Simulation summary

Experiment gives GaS (P63/mmc) a volume of 21.57 Å³/atom (diffraction). At the r2SCAN+rVV10 level, β-GaS (space group P63/mmc) shows a volume per atom of 22 Å^3/atom.